Within r²SCAN, YNbP2O12S (space group Cc) is found to have a mean atomic volume of 15 Å^3/atom.
Ni3Sc4Si (space group Pmm2) was studied in r²SCAN, where its mean atomic volume equals 17 Å^3/atom.
KZnHgAlS4 (space group C2) was studied in r²SCAN, where its mean atomic volume equals 24 Å^3/atom.
Within r2SCAN+rVV10, La3Sb2N (space group Pnma) is found to have a mean atomic volume of 30 Å^3/atom.
Within r²SCAN, Al2Pd3Ti (space group P4/mmm) is found to have a mean atomic volume of 15 Å^3/atom.
Rb3BO4 (space group P21/c) was studied in HSE, where its mean atomic volume equals 19 Å^3/atom.
ScZr3Be2B6 (space group P6/mmm) was studied in r²SCAN, where its mean atomic volume equals 11 Å^3/atom.
In2PbO4 (space group Fd-3m) was studied in MACE-MPA-0 (machine-learned potential), where its mean atomic volume equals 16 Å^3/atom.
Ni4PdV (space group F-43m) was studied in r²SCAN, where its mean atomic volume equals 12 Å^3/atom.
OsZr2Si2 (space group C2/m) was studied in MACE-MPA-0 (machine-learned potential), where its mean atomic volume equals 17 Å^3/atom.
Within LDA+SOC, ZrNI (space group P4/nmm) is found to have a mean atomic volume of 21 Å^3/atom.
V2TaC (space group C2221) was studied in r²SCAN, where its mean atomic volume equals 13 Å^3/atom.
B4BiAsSb2 (space group Amm2) ((001)-plane biaxial strain: +1.6%) was studied in PET-OMat-S (machine-learned potential), where its mean atomic volume equals 18 Å^3/atom.
Within r²SCAN, MgV2Ni9 (space group P4/mmm) is found to have a mean atomic volume of 11 Å^3/atom.
Within GGA-PBEsol, Nb3SiC3 (space group P63/mmc) is found to have a mean atomic volume of 12 Å^3/atom.
Within MACE-MPA-0 (machine-learned potential), Cd2HgSSe2 (space group P3m1) is found to have a mean atomic volume of 23 Å^3/atom.
Within PET-OMat-S (machine-learned potential), Au3Mo4O12 (space group Im-3) is found to have a mean atomic volume of 13 Å^3/atom.
HfTaMoO6 (space group P-31c) was studied in r2SCAN+U, where its mean atomic volume equals 12 Å^3/atom.
Within r2SCAN+U, U3CuO10 (space group P-1) is found to have a mean atomic volume of 15 Å^3/atom.
Cd2PbSTe2 (space group P3m1) was studied in HSE, where its mean atomic volume equals 35 Å^3/atom.
Within r2SCAN+rVV10, HgLi2GeSe4 (space group I-42m) is found to have a mean atomic volume of 24 Å^3/atom.
Ag6Ba12N (space group R-3) was studied in r²SCAN, where its mean atomic volume equals 43 Å^3/atom.
SnSr2S4 (space group Cmmm) was studied in r2SCAN+rVV10, where its mean atomic volume equals 29 Å^3/atom. When SnSr2S4 (Ama2) is measured, the volume is 26.61 Å³/atom (diffraction).
Within r²SCAN, Pb2Ag2La (space group I4/mmm) is found to have a mean atomic volume of 27 Å^3/atom.